## ZnGe₂Se (Pmn2₁, No. 31)
G0W0@r2SCAN results
electron mass by G0W0, in the lightest direction: 0.12 mₑ
electron mass by G0W0, in the heaviest direction: 0.15 mₑ

## Pna21 MgSiN2(010) on P3221 SiO2(10-10)
r2SCAN+rVV10 results
shortest distance across: 1.68 Å

## Ba₂RbO₆At (R-3, No. 148)
r2SCAN+D3(BJ)-ATM results
static dielectric constant: 12.2

## glassy Ga–As–Se (19 at.% Ga, 36 at.% As and 45 at.% Se)
r2SCAN+rVV10 results
remark: a learned potential made the glass
mean Born charge (As): 0.69 e
mean Born charge (Ga): 2.54 e
mean Born charge (Se): -1.64 e

## Zr3Co8Ni (Cm), neutral Zr-on-Co antisite (site 1 of 4), 36-atom cell
r²SCAN results
mean outward shift of the defect site's first shell of neighbours: 0.111 Å
largest shift of a host atom: 0.188 Å

## arsenic(V) fluoride (R32, No. 155)
r2SCAN+rVV10 results
formation energy: -2.23 eV/atom

## disilver carbonate (P2₁/m, No. 11), uniaxial [001] strain of +2%
LDA results
electron effective mass: 0.77 m_e

## TaZrHfS₆ (Cm, No. 8), atomically thin sheet, layer number N = 1
r2SCAN+D3(BJ) results
cleavage energy: 0.37 J/m2

## CsScCl2F2 (P4/mmm)
r2SCAN+rVV10 results
mean Bader charge (Cs): 0.86 e
mean Bader charge (Sc): 2.21 e
mean Bader charge (Cl): -0.76 e
mean Bader charge (F): -0.77 e

## CrTlO₄Br (C2/m, No. 12)
r2SCAN shifted to the HSE06 gap results
refractive index at long wavelengths: 2.17
electronic permittivity: 4.70
refractive index at 589 nm: 2.32
birefringence at long wavelengths: 0.132
birefringence at 589 nm: 0.127
onset of direct absorption at 1 per μm: 2.63 eV

## Ti₄Li₂O₉ (P-3c1, No. 165)
r²SCAN results
electron effective mass: 3.66 m_e

## SrAmVO4 (I4mm)
r2SCAN+U results
electrons per atom (filled shells, Am 6d): 1.1
band centre from the Fermi level (filled shells, Am 6d): -4.58 eV
electrons per atom (filled shells, Am 5f): 6.5
band centre from the Fermi level (filled shells, Am 5f): -0.62 eV
electrons per atom (filled shells, V 3d): 3.1
band centre from the Fermi level (filled shells, V 3d): -3.52 eV

## cubic Laves phase Co₂Nb
RPBE results
lattice constant a: 6.777 Å
measured: a = 6.774 Å (diffraction)

## InSbS (Cm, No. 8), electron transport
r2SCAN with spin–orbit coupling results
remark: The undoped crystal's own electrons and holes change the coefficient by 10 μV/K or more up to 10¹⁸ per cm³ at 900 K, and the second set's often at heavier doping and lower temperature too. Those values hang on the gap, and on giving electrons and holes the same relaxation time. r2SCAN usually makes a gap too narrow. HSE06 gives these bands a gap of 1.22 eV
Seebeck coefficient at 900 K (doping 1e+18 per cm³): -538 μV/K
Seebeck coefficient at 900 K (doping 1e+19 per cm³): -372 μV/K
Seebeck coefficient at 900 K (doping 1e+20 per cm³): -206 μV/K
Seebeck coefficient at 900 K (doping 1e+21 per cm³): -98 μV/K

## glassy LaAlO (atomic ratio La:Al:O = 20:20:60), oxygen self-interstitial (Oᵢ), avg. over sites, EF = 0 at the VBM, O₂ molecule reference
HSE06 results
remark: this method failed its lab check; a learned potential made the glass
formation energy (charge +1): -0.65 eV
formation energy (charge 0): 0.32 eV
formation energy (charge -1): 2.70 eV
formation energy (charge -2): 4.26 eV

## ZnIr₂Zr (P4/mmm, No. 123)
r²SCAN results
resistivity times mean free path along worst axis: 154 ×10⁻¹⁶ Ω m²